First-principles data

SrRh4Sb2 (P42/mnm); r2SCAN meta-GGA; CIELAB lightness 82; a* 1; CIELAB yellow-blue coordinate b* 6; metric chroma C*_ab 6
silver(001) coating on gallium oxide (0001) (corundum structure); r2SCAN+rVV10; film–substrate separation 1.92 angstrom
TiP4 (No. 12), at the lattice parameters of VP4; r2SCAN meta-GGA; computed band gap 0.0 eV
HfZrTi8Mn2 (P-1); HSE06 hybrid DFT; computed band gap 0.0 eV
Rh6IrPt (No. 123); r2SCAN meta-GGA; worst-axis ρ_0λ 5.49 ×10⁻¹⁶ Ω m²
HgCd3Se4 (No. 31), Co_Cd defect, position 2a, x/a = 0, y/b = 0.83, z/c = 0.5; r2SCAN+rVV10 with HSE06 band edges; unpaired-spin count for q = 0 3
Sr2NiIr3Ga4 (No. 115); r2SCAN meta-GGA; unscreened Drude ħω_p 3.60 eV; smallest principal Drude plasma energy ħω_p 3.07 eV; lowest bulk plasmon energy 13.59 eV; plasmonic quality factor −ε_1/ε_2 at 633 nm 0.30; α_s (opaque sample) 38 %; visible light transmittance of a 10 nm film 25 %
Ca4In5Ga2 (No. 10); r2SCAN meta-GGA; mean Bader atomic volume of calcium 15.0 Å³; mean Bader atomic volume of indium 34.2 Å³; mean Bader atomic volume of gallium 27.8 Å³
PrOBr (praseodymium oxide bromide) (No. 129), Br_O defect; r2SCAN+rVV10 with HSE06 band edges (remark: further charges may be stable); PL FWHM (300 K, hole capture, initial charge 0) 0.52 eV
InVTe2O8 (P21/c); r2SCAN+rVV10; volume per atom 14 Å3/atom [measured: volume = 14.09 Å³/atom (200 K, diffraction)]
RbBSe3 (No. 14); r2SCAN+rVV10; effective mass m_n* for electrons 15° away from the c axis 1.3 m_e; electron effective mass along b 2.0 m_e; conduction-band effective mass 15° off the bc-plane normal 2.3 m_e
BAl2P2As (No. 156); HSE06 hybrid DFT; computed band gap 1.7 eV